Simulation summary

Within r²SCAN, trigonal EuCuTeO$_6$ in P$\bar{3}$1c is found to have an isochoric heat capacity (50 K) of 26.1 J/(mol K), an isochoric heat capacity (100 K) of 67.5 J/(mol K), an isochoric heat capacity (200 K) of 132.3 J/(mol K), an isochoric heat capacity (298 K) of 169.2 J/(mol K), an isochoric heat capacity (600 K) of 207.9 J/(mol K) and an isochoric heat capacity (1000 K) of 217.8 J/(mol K). PtGe2 in Pnnm was studied in r²SCAN, where its isochoric heat capacity (50 K) equals 24.3 J/(mol K), its isochoric heat capacity (100 K) equals 50.7 J/(mol K), its isochoric heat capacity (200 K) equals 67.2 J/(mol K), its isochoric heat capacity (298 K) equals 71.1 J/(mol K), its isochoric heat capacity (600 K) equals 73.8 J/(mol K) and its isochoric heat capacity (1000 K) equals 74.4 J/(mol K). trigonal AgIrAsO$_6$ in P$\bar{3}$1c was studied in r²SCAN, where its isochoric heat capacity (50 K) equals 31.5 J/(mol K), its isochoric heat capacity (100 K) equals 70.2 J/(mol K), its isochoric heat capacity (200 K) equals 132.3 J/(mol K), its isochoric heat capacity (298 K) equals 169.2 J/(mol K), its isochoric heat capacity (600 K) equals 207.0 J/(mol K) and its isochoric heat capacity (1000 K) equals 217.8 J/(mol K). Within r²SCAN, rhombohedral Th$_3$N$_4$ in R$\bar{3}$m is found to have an isochoric heat capacity (50 K) of 39.9 J/(mol K), an isochoric heat capacity (100 K) of 79.1 J/(mol K), an isochoric heat capacity (200 K) of 125.3 J/(mol K), an isochoric heat capacity (298 K) of 147.0 J/(mol K), an isochoric heat capacity (600 K) of 166.6 J/(mol K) and an isochoric heat capacity (1000 K) of 171.5 J/(mol K). Experiment gives Th3N4 (R-3m) a heat capacity of 155.9 J/(mol K) (298 K). Within r²SCAN, OsTe2 in Pa-3 is found to have an isochoric heat capacity (50 K) of 19.8 J/(mol K), an isochoric heat capacity (100 K) of 49.2 J/(mol K), an isochoric heat capacity (200 K) of 66.9 J/(mol K), an isochoric heat capacity (298 K) of 71.1 J/(mol K), an isochoric heat capacity (600 K) of 73.8 J/(mol K) and an isochoric heat capacity (1000 K) of 74.4 J/(mol K). Within r2SCAN+rVV10, monoclinic NbCl$_4$ in C2/m is found to have an isochoric heat capacity (50 K) of 33.5 J/(mol K), an isochoric heat capacity (100 K) of 69.5 J/(mol K), an isochoric heat capacity (200 K) of 102.5 J/(mol K), an isochoric heat capacity (298 K) of 113.5 J/(mol K), an isochoric heat capacity (600 K) of 121.5 J/(mol K) and an isochoric heat capacity (1000 K) of 123.5 J/(mol K). When NbCl4 (C2/m) is measured, the heat capacity is 28.64 cal/(mol K) (298 K). Within r2SCAN+U, rhombohedral Ni$_2$FeNbO$_6$ in R3 is found to have an isochoric heat capacity (50 K) of 19 J/(mol K), an isochoric heat capacity (100 K) of 70 J/(mol K), an isochoric heat capacity (200 K) of 151 J/(mol K), an isochoric heat capacity (298 K) of 192 J/(mol K), an isochoric heat capacity (600 K) of 232 J/(mol K) and an isochoric heat capacity (1000 K) of 243 J/(mol K). Within r²SCAN, hexagonal La$_3$NiGaS$_7$ in P6$_3$ is found to have an isochoric heat capacity (50 K) of 78 J/(mol K), an isochoric heat capacity (100 K) of 174 J/(mol K), an isochoric heat capacity (200 K) of 253 J/(mol K), an isochoric heat capacity (298 K) of 276 J/(mol K), an isochoric heat capacity (600 K) of 293 J/(mol K) and an isochoric heat capacity (1000 K) of 298 J/(mol K). orthorhombic PrBO$_3$ was studied in r²SCAN, where its isochoric heat capacity (50 K) equals 13.5 J/(mol K), its isochoric heat capacity (100 K) equals 38.0 J/(mol K), its isochoric heat capacity (200 K) equals 66.5 J/(mol K), its isochoric heat capacity (298 K) equals 82.5 J/(mol K), its isochoric heat capacity (600 K) equals 106.5 J/(mol K) and its isochoric heat capacity (1000 K) equals 117.0 J/(mol K). Within r2SCAN+U, TaCoSr4O8 in Cmmm, #65 is found to have an isochoric heat capacity (50 K) of 49 J/(mol K), an isochoric heat capacity (100 K) of 133 J/(mol K), an isochoric heat capacity (200 K) of 234 J/(mol K), an isochoric heat capacity (298 K) of 281 J/(mol K), an isochoric heat capacity (600 K) of 328 J/(mol K) and an isochoric heat capacity (1000 K) of 342 J/(mol K). Within r²SCAN, orthorhombic K$_5$ScO$_4$ in Pmmn is found to have an isochoric heat capacity (50 K) of 60 J/(mol K), an isochoric heat capacity (100 K) of 132 J/(mol K), an isochoric heat capacity (200 K) of 197 J/(mol K), an isochoric heat capacity (298 K) of 221 J/(mol K), an isochoric heat capacity (600 K) of 241 J/(mol K) and an isochoric heat capacity (1000 K) of 246 J/(mol K). rhombohedral Ag$_2$ZrTeO$_6$ in R$\bar{3}$ was studied in r²SCAN, where its isochoric heat capacity (50 K) equals 47 J/(mol K), its isochoric heat capacity (100 K) equals 102 J/(mol K), its isochoric heat capacity (200 K) equals 167 J/(mol K), its isochoric heat capacity (298 K) equals 200 J/(mol K), its isochoric heat capacity (600 K) equals 234 J/(mol K) and its isochoric heat capacity (1000 K) equals 243 J/(mol K). Within r²SCAN, VSrTeO6 in P312, #149 is found to have an isochoric heat capacity (50 K) of 29.7 J/(mol K), an isochoric heat capacity (100 K) of 70.2 J/(mol K), an isochoric heat capacity (200 K) of 131.4 J/(mol K), an isochoric heat capacity (298 K) of 167.4 J/(mol K), an isochoric heat capacity (600 K) of 206.1 J/(mol K) and an isochoric heat capacity (1000 K) of 217.8 J/(mol K). Within r²SCAN, monoclinic SrTa$_2$O$_6$ in C2/m is found to have an isochoric heat capacity (50 K) of 33.3 J/(mol K), an isochoric heat capacity (100 K) of 80.1 J/(mol K), an isochoric heat capacity (200 K) of 138.6 J/(mol K), an isochoric heat capacity (298 K) of 170.1 J/(mol K), an isochoric heat capacity (600 K) of 206.1 J/(mol K) and an isochoric heat capacity (1000 K) of 217.8 J/(mol K). Within r²SCAN, tetragonal Sr$_2$GaSbO$_6$ in I4/m is found to have an isochoric heat capacity (50 K) of 34 J/(mol K), an isochoric heat capacity (100 K) of 93 J/(mol K), an isochoric heat capacity (200 K) of 165 J/(mol K), an isochoric heat capacity (298 K) of 200 J/(mol K), an isochoric heat capacity (600 K) of 234 J/(mol K) and an isochoric heat capacity (1000 K) of 244 J/(mol K). anticotunnite Mg$_2$Si was studied in r²SCAN, where its isochoric heat capacity (50 K) equals 12.6 J/(mol K), its isochoric heat capacity (100 K) equals 38.1 J/(mol K), its isochoric heat capacity (200 K) equals 61.2 J/(mol K), its isochoric heat capacity (298 K) equals 68.1 J/(mol K), its isochoric heat capacity (600 K) equals 73.2 J/(mol K) and its isochoric heat capacity (1000 K) equals 74.1 J/(mol K). When Mg2Si (Fm-3m) is measured, the heat capacity is 68.01 J/(mol K) (300 K).